PdAgO2 in Pmmm, +2% biaxial strain in the (001) plane | LAK | average DOS within approximately ±0.2 eV of the Fermi level: 0.399 states/eV per atom | average electron speed at the Fermi level: 3.319 10⁵ m/s | strain energy: 5.005 meV atom⁻¹ | mean in-plane stress (negative in compression): 3.050 GPa
monoclinic Li₂MnO₃, at T = 600 K | r2SCAN+U | κ_lat: 4.7 W/mK | κ_lat without phonon-isotope scattering: 4.7 W/mK | phonon thermal conductivity for a grain size of 100 nm: 4.1 W/mK | phonon thermal diffusivity Dph: 1.0 mm²/s | heat capacity at constant volume (Cv): 4.60 MJ/(m³ K) | heat-capacity-weighted relative anharmonic linewidth (% of phonon frequency): 7.0
ZnCd₃Ta₂N₆ in C2/m | DFT-PBEsol | me*: 0.56 m0
Y₃CuAu₃ in Imm2 | DFT-r2SCAN | calculated energy gap including spin-orbit interaction: 0.00 eV
Sc₃ZnAl₃Si₂ in P-62m | DFT (LDA) | average DOS within approximately ±0.2 eV of the Fermi level: 0.533 states/eV per atom
ZrRuSi in P-62m | PET-OMat-S (machine-learned potential) | cell volume per atom: 16.0 Å³ per atom [observed: volume = 15.78 Å³/atom (diffraction)]
Bi2Mg8Te5 in C2 | r2SCAN+rVV10 | density: 4.23 g/cm³ | ΔE vs. competing phases: 42 meV atom⁻¹ | E_coh: 2.89 eV atom⁻¹
Ti₃Pt on Ge (111) | r2SCAN with HSE06 band edges (remark: this method failed its lab check) | Schottky barrier Φn: 0.03 eV | Schottky barrier Φp: 0.62 eV
KY3F10 in Fm-3m, Mg on Y's site | r2SCAN with HSE06 band edges | unpaired-spin count for q = +1: 2 | unpaired-spin count for q = 0: 1 | unpaired-spin count for q = -1: 0.00
Cd₆S₂Te₃Se in Cm | PBEsol+D3 (remark: doubtful: it includes the strain energy of another functional's geometry) | formation energy referenced to the P3m1 phases of Cd₃STe₂ and Cd₃SSe₂: 4.943 meV atom⁻¹
PdAuSn₆ in C2/m | DFT-r2SCAN | Pd 4d projected DOS at the Fermi level (states/eV per Pd atom): 0.098 | Au 5d projected DOS at the Fermi level (states/eV per Au atom): 0.050 | Sn 5s projected DOS at the Fermi level (states/eV per Sn atom): 0.053 | Sn 5p projected DOS at the Fermi level (states/eV per Sn atom): 0.57
Ge–As–Se glass (10 at.% Ge, 31 at.% As and 59 at.% Se) | r2SCAN with HSE06's shift (remark: a learned potential made the glass; this method failed a lab check: Tauc gap, between like materials) | calculated Tauc gap: 1.555 eV